Task: estimate the DFT-r2SCAN result for Mg2NbPt9 (P4/mmm, no. 123) (remark: metallic, and in good metals electrons carry most of the heat).
Answer: K/G 2.26, v_l 4.56 km/s, shear sound velocity 2.41 km/s, average sound velocity 2.69 km/s, θ_D 323 K and minimum phonon thermal conductivity 0.85 W m⁻¹ K⁻¹

Q: What does DFT-r2SCAN give for IrPTe (P21/c)?
A: The K/G is 1.58, the v_l is 5.31 km/s, the shear sound velocity is 3.11 km/s, the average sound velocity is 3.45 km/s, the θ_D is 383 K and the minimum phonon thermal conductivity is 0.89 W m⁻¹ K⁻¹.

Q: What does r²SCAN+rVV10 give for InSbSe (Cm, no. 8)?
A: The K/G is 1.87, the v_l is 2.66 km/s, the shear sound velocity is 1.49 km/s, the average sound velocity is 1.65 km/s, the θ_D is 153 K and the minimum phonon thermal conductivity is 0.30 W m⁻¹ K⁻¹.

Task: estimate the DFT-r2SCAN result for Mg16GaAl12 (Cm) (remark: metallic, and in good metals electrons carry most of the heat).
Answer: K/G 2.15, v_l 6.21 km/s, shear sound velocity 3.33 km/s, average sound velocity 3.71 km/s, θ_D 411 K and minimum phonon thermal conductivity 0.99 W m⁻¹ K⁻¹

Task: estimate the DFT-r2SCAN result for Mn2Rh9Pd (P4/mmm, no. 123) (remark: metallic, and in good metals electrons carry most of the heat).
Answer: K/G 1.94, v_l 5.78 km/s, shear sound velocity 3.20 km/s, average sound velocity 3.56 km/s, θ_D 442 K and minimum phonon thermal conductivity 1.2 W m⁻¹ K⁻¹

Q: What does DFT-r2SCAN give for Sc5HfN6 (C2/m, no. 12) (remark: metallic, and in good metals electrons carry most of the heat)?
A: The K/G is 1.27, the v_l is 8.82 km/s, the shear sound velocity is 5.47 km/s, the average sound velocity is 6.03 km/s, the θ_D is 798 K and the minimum phonon thermal conductivity is 2.2 W m⁻¹ K⁻¹.

Q: What does DFT-r2SCAN give for PbTiO3 (P21/m, no. 11)?
A: The K/G is 1.55, the v_l is 3.88 km/s, the shear sound velocity is 2.28 km/s, the average sound velocity is 2.53 km/s, the θ_D is 304 K and the minimum phonon thermal conductivity is 0.76 W m⁻¹ K⁻¹.
When PbTiO3 (P4mm) is measured, the Debye temperature is 337 K (polycrystal, calorimetric, specific heat).

Q: What does DFT-r2SCAN give for Cu4Au3Zn2 (P-1, no. 2) (remark: metallic, and in good metals electrons carry most of the heat)?
A: The K/G is 4.69, the v_l is 3.84 km/s, the shear sound velocity is 1.56 km/s, the average sound velocity is 1.77 km/s, the θ_D is 218 K and the minimum phonon thermal conductivity is 0.67 W m⁻¹ K⁻¹.